DFT results

Formula & Symmetry & Functional & Result & experiment \\
\hline
UAsSe & P4/nmm, No. 129 & DFT-r2SCAN & net magnetization 0.45 T; spin polarization at the Fermi level 77 % & saturation moment per atom 0.43 μB (4.2 K, spontaneous moment from easy-axis magnetisation) \\
Pd14CuAl & Amm2 & DFT-r2SCAN & net magnetization 0.16 T; spin polarization at the Fermi level -56 % & - \\
potassium silver uranium selenide KAgUSe$_{3}$ & Cmcm, No. 63 & r2SCAN+rVV10 & net magnetization 0.14 T & - \\
calcium gallium oxide Ca$_{6}$Ga$_{2}$O & P2$_{1}$/c, No. 14 & DFT-r2SCAN & net magnetization 0.096 T; spin polarization at the Fermi level -50 % & - \\